DFT results

formula	symmetry	system	functional	remark	result	measured
Pb$_2$IrBiO$_6$	R$\bar{3}$	-	hybrid DFT (HSE06)	-	calculated E$_{gap}$ 0.00 eV	-
ceria (CeO$_2$)	Fm$\bar{3}$m	n-type carriers	PBEsol on HSE06 bands + spin-orbit coupling	At their thermal speed the carriers would travel less than 0.5 nm between collisions, so transport in bands, which the calculation assumes, doesn't hold	high-energy cut-off of the phonon spectrum 71 meV	-
Nd$_4$Re$_2$O$_{11}$	P4$_2$/n	-	DFT (r2SCAN)	-	mean net atomic charge of Nd from Bader analysis 2.24 e; mean net atomic charge of Re from Bader analysis 2.41 e; mean net atomic charge of O from Bader analysis -1.25 e	-
Ba$_{12}$Ag$_6$Sn	Im$\bar{3}$	-	DFT (r2SCAN)	-	calculated E$_g$^SOC 0.00 eV	-
Ag$_3$PTe$_4$	Pmn2$_1$	-	a search for surface states (r²SCAN)	may differ on a face or cut of like energy; a narrow gap among heavy atoms, without spin-orbit coupling	calculated in-gap extent of unoccupied surface states below the bulk CBM 0.00 eV; calculated in-gap extent of occupied surface states above the bulk VBM 0.00 eV; calculated portion of the bandgap spanned by surface states 0.00 eV	-
BaGeOF$_4$	Pbcm	chlorine substituting for oxygen	r²SCAN with HSE06 band edges	-	emission bandwidth at 300 K for hole capture by a center of charge -1 0.84 eV	-
Sr$_3$VO$_6$	Cmc2$_1$	-	DFT (r2SCAN)	-	E_above_hull 79 meV per atom; crystal binding energy relative to isolated atoms 5.58 eV/atom; density ρ 4.08 g/cm³	-
Mg3BN3	P4/mmm	+2.4% uniaxial strain along [001]	DFT (LDA)	-	V/N 10.5 Å³ per atom	unstrained Mg3BN3 (P63/mmc): volume = 12.46 Å³/atom (diffraction)
MnAs$_2$O$_4$	P4$_2$/mbc	-	r²SCAN+U	-	electron effective mass m$_n$* (density of states) 1.1 mₑ; effective density of states in the conduction band at 300 K 2.8e+19 cm⁻³; energy separation to the next conduction band of the same spin 0.21 eV; m$_h$* 5.9 mₑ; m*$_{DOS}$,h 15 mₑ; effective DOS N$_v$ (T = 300 K) 1.5e+21 cm⁻³	-
bismuth nickelate (BiNiO$_3$)	Imma	-	DFT (PBEsol)	doubtful	V/N 10.9 Å³ per atom	-
BaNb2N4	Cc	-	DFT (r2SCAN)	signs depend on the cell's orientation	piezoelectric polarisation per unit strain, e$_{31}$ -0.08 C m⁻²; piezoelectric polarisation per unit strain, e$_{32}$ -0.30 C m⁻²; piezoelectric polarisation per unit strain, e$_{33}$ -0.97 C m⁻²; piezoelectric polarisation per unit strain, e$_{35}$ -0.12 C m⁻²	-
Cs2HgAsI6	Fm-3m	-	r²SCAN+rVV10	-	plasma energy along the a direction 2.72 eV; plasma frequency along the b axis 2.72 eV; c-axis plasma frequency 2.72 eV; free-carrier plasma frequency along the direction where it is highest 2.72 eV	-
chalcopyrite AgGaS2	I-42d	Ga on Ag's site	r²SCAN with HSE06 band edges	further charges may be stable	zero-phonon line for hole capture in charge state 0 1.41 eV; relaxation energy E$_{rel}$ (hole capture, initial charge 0) 0.63 eV; ⟨ħω⟩ (h⁺ capture, initial q = 0) 24 meV; lower bound on the HR factor for hole capture at charge 0 26.4; classical energy barrier for hole capture by multiphonon emission at charge 0 0.24 eV; luminescence peak if a centre of charge 0 captures a hole radiatively 0.78 eV	-
CdSc$_4$C$_2$S	P$\bar{6}$m2	-	DFT (PBEsol)	-	bulk modulus 94 GPa	-
C$_6$H$_{12}$N$_2$O$_6$P$_2$Zn$_2$	P2$_1$/c	(011) surface plane, outermost layer half a plane of C, subsurface ONH$_3$	r²SCAN+rVV10	-	E − E$_{VBM}$ of occupied surface states 0.27 eV; surface LUMO depth below the bulk conduction band minimum 2.02 eV; half the trace of the surface stress tensor (tensile positive) -0.3 N/m	-
Ca2RhIr3Sb4	P-4m2	-	DFT (r2SCAN)	-	μ_0M_s 0.024 T; Fermi-level spin polarization 14 %	-